We ran PBEsol on gadolinium silver selenide (GdAgSe2) [I4_1md] and found that its mean atomic volume is 24.1 Å³/atom.

When CuO5Se2 [P2_1/c] is calculated with r2SCAN+U, the mean atomic volume is 14.0 Å³/atom. In experiments on CuO5Se2 (C2/c), the volume is 13.97 Å³/atom (292 K, diffraction).

We ran r2SCAN+rVV10 on GaSiTe [R-3m] and found that its mean atomic volume is 26.6 Å³/atom.

We ran TM on cesium palladium hydride (Cs2PdH2) [I4/mmm] and found that its mean atomic volume is 25.4 Å³/atom.